We ran r²SCAN+U fit to orders, Monte Carlo on CsNiPdF₅ [Imma, No. 74] and found that its Néel temperature by the fit to orders is 19 K.
When Re(PO₄)F [P-1, No. 2] (transition: Néel) is calculated with r²SCAN+rVV10 fit to orders, Monte Carlo, the Néel temperature by the fit to orders is 42 K.
We ran r²SCAN+rVV10 fit to orders, Monte Carlo on vanadium phosphorus triselenide [R-3, No. 148] (transition: Néel) and found that its Néel temperature by the fit to orders is 279 K.
We ran r²SCAN+U fit to orders, Monte Carlo on alpha-PbO2-type manganese difluoride (transition: Néel) and found that its Néel temperature by the fit to orders is 58 K. Experimentally, MnF2 (P42/mnm) has a Néel temperature of 67 K.